First-principles data

| compound | space group | measured | theory | result |
|---|---|---|---|---|
| BaCu<sub>2</sub>CdF<sub>8</sub> (barium copper cadmium fluoride) | I422, no. 97 | - | hybrid DFT (HSE06) | calculated smallest direct band-gap energy E<sub>g</sub>,dir 5.47 eV |
| ZrO<sub>2</sub> (zirconium oxide) | Pbca, no. 61 | ZrO2 (monoclinic, P21/c): smallest direct gap = 5.3 eV (electron energy loss spectroscopy) | hybrid DFT (HSE06) | calculated smallest direct band-gap energy E<sub>g</sub>,dir 5.20 eV |
| Cs<sub>2</sub>Rb<sub>3</sub>OsO<sub>6</sub> (cesium rubidium osmium oxide) | C2/m, no. 12 | - | DFT (r2SCAN) | calculated smallest direct band-gap energy E<sub>g</sub>,dir 0.21 eV; calculated band gap in the presence of spin-orbit coupling 0.14 eV |
| Ta<sub>2</sub>AsO<sub>6</sub>F | Imma, no. 74 | - | hybrid DFT (HSE06) | calculated smallest direct band-gap energy E<sub>g</sub>,dir 3.03 eV |